Simulation summary

crystal, symmetry, system, lab value, functional, remark, result
delta-GeS2, I41/acd, "Cl on S's site, site 16d at 0 0.25 0.01", -, r²SCAN+rVV10 with HSE06 band edges, -, unpaired electrons (charge +1) 0.00; unpaired electrons (charge 0) 1; unpaired electrons (charge -1) 0.00
P4_2/mnm IrO2(100) on a Fm-3m Co2MnSi(110) substrate, -, -, -, r²SCAN+rVV10, -, work of separation 3.51 J/m²; shortest distance across 1.82 Å; contact potential 1.48 eV
Ni1 P4 Si5, "I-4, #82", -, -, a learned potential, -, "height above the crystal of the lowest other structure that a search finds, as a learned potential, and not DFT, relaxes both 97 meV per atom"
Ca2 Cu1 Si1, "Fm-3m, #225", -, -, r2SCAN meta-GGA, -, volume 22 Å³/atom
Mo3 S4 Te4 Ti1, "P3m1, #156", under uniaxial strain of +0.5% in the [11-20] direction, -, rVV10, -, lowest optical phonon at the zone centre (negative if imaginary) 14.14 cm⁻¹
ordered Ba0.75Ca0.25S, "Cmmm, #65", -, -, r²SCAN+rVV10, -, gap slope with pressure -42.8 meV/GPa; computed gap slope with log volume 2.11 eV; hydrostatic bulk modulus 49.4 GPa
Cl6 Cs3 U1, "P2_1/c, #14", -, -, r²SCAN+U, -, magnetisation 0.087 T
Mg3 Sb2, "C2/m, #12", -, "Mg3 Sb2 (P-3m1): longitudinal speed of sound 3.79 km/s, transverse speed of sound 1.98 km/s, Debye temperature 241 K (single crystal, calorimetric, T^3 term of low-temperature heat capacity)", r²SCAN+rVV10, -, bulk over shear modulus 2.49; longitudinal sound speed 4.06 km/s; transverse sound speed 2.08 km/s; mean sound speed 2.33 km/s; Debye temperature 231 K; minimum lattice thermal conductivity 0.51 W/(m K)
Cd1 Cu2 Ge1 Se4, "Pc, #7", -, "Cd1 Cu2 Ge1 Se4 (I-42m): band gap 1.14 eV (powder, external quantum efficiency edge)", HSE06 hybrid DFT, -, computed band gap 0.9 eV
Ge1 Ir1 Lu1, "Pnma, #62", -, -, r2SCAN meta-GGA, -, mean Bader charge (Lu) 1.68 e; mean Bader charge (Ir) -1.47 e; mean Bader charge (Ge) -0.21 e
As1 Bi1 Sb2 Y4, "Cmmm, #65", under biaxial strain of -1.2% in the (001) plane, -, r2SCAN meta-GGA, -, volume 28 Å³/atom
PdGeS3, C2/m, Ge on Pd's site, -, r²SCAN+rVV10 with HSE06 band edges, further charges may be stable, unpaired electrons (charge +2) 0.00; unpaired electrons (charge +1) 1; unpaired electrons (charge 0) 0.00